{"compound": "LaSb3S6", "space_group": "P21/m", "method": "r2SCAN+rVV10", "formation enthalpy [eV/atom]": -0.87}
{"compound": "Ca2MoO4", "space_group": "Pbca", "system": "at 300 K", "method": "r2SCAN+U", "3rd-order/2nd-order force ratio in percent for thermal displacements with classical statistics": 16, "% of heat-carrying phonon scattering from 4ph processes": 5, "percentage of lattice thermal conductivity from wave-like tunnelling": 11}
{"compound": "Hf1 Mg2 Pd8", "space_group": "C2/m, monoclinic", "method": "r²SCAN", "absorptive part of the interband relative permittivity at 3 eV": 15, "absorptive part of the interband relative permittivity at 5 eV": 6.2}
{"compound": "Ag1 Ga1 Se1 Te1", "space_group": "Cc, monoclinic", "system": "gallium vacancy", "method": "HSE", "transition level ε(−2/−3) measured from the VBM [eV]": 1.03, "transition level ε(−2/−3) measured down from the CBM [eV]": 0.26}
{"compound": "amorphous Ba0.9Sc0.1O1.05 on 4H-SiC", "method": "r2SCAN with hybrid band edges", "remark": "a learned potential made the glass", "valence band lineup (semiconductor measured from the insulator) [eV]": 1.298}
{"compound": "Bi6 O16 P2 Zr1", "space_group": "C2, monoclinic", "method": "HSE", "electronic contribution to the dielectric constant": 4.45, "refractive index n": 2.11, "optical anisotropy Δn": 0.119, "sub-bandgap reflectance": 0.127, "electronic contribution to the polarizability [Å³ per formula unit]": 45.6}
{"compound": "Au2B2SeS3", "space_group": "C2", "method": "r²SCAN", "EFG asymmetry (B)": 0.77, "B NQR frequency ν_NQR (highest line) [MHz]": 0.173, "electric field gradient V_zz at Se [×10²¹ V/m²]": 19.1, "EFG asymmetry (Se)": 0.77}
{"compound": "Cr1 Mo1 Pd8", "space_group": "P4/m, tetragonal", "method": "r²SCAN", "remark": "not the ground state", "lowest ω_opt(Γ) (< 0 if imaginary) [cm⁻¹]": 104.2}
{"compound": "strontium selenite (SrSeO3)", "space_group": "P21/c, monoclinic", "system": "yttrium incorporated on the strontium sublattice", "method": "r2SCAN+rVV10 with HSE06 band edges", "ZPL (h⁺ capture at q = -1) [eV]": 3.14, "Franck–Condon shift for hole capture at charge -1 [eV]": 1.25, "average phonon energy ⟨ħω⟩ for hole trapping at a defect of charge -1 [meV]": 45, "classical barrier for nonradiative hole capture in charge state -1 [eV]": 0.71, "PL peak position for radiative hole capture by the -1 charge state [eV]": 1.89, "300 K emission peak width (FWHM) for capture of a VBM hole by the -1 charge state [eV]": 0.67}
{"compound": "Bi1 Cl2 Cu1 S1", "space_group": "Cmcm, orthorhombic", "method": "r²SCAN", "K/G": 2.18, "compressional wave velocity [km/s]": 3.63, "shear wave velocity [km/s]": 1.94, "mean sound velocity v_m [km/s]": 2.17, "Debye temperature θ_D [K]": 230, "κ_min [W/mK]": 0.53, "measured": "mean speed of sound = 1.633 km/s (orthorhombic Cmcm, ceramic, 300 K, pulse-echo ultrasound)"}
{"compound": "Ba2SrSn2As4", "space_group": "C2/m", "method": "HSE", "calculated E_g [eV]": 0.00}
{"compound": "Ca2AuP", "space_group": "Fm-3m", "method": "r²SCAN", "formation enthalpy [eV/atom]": -1.04}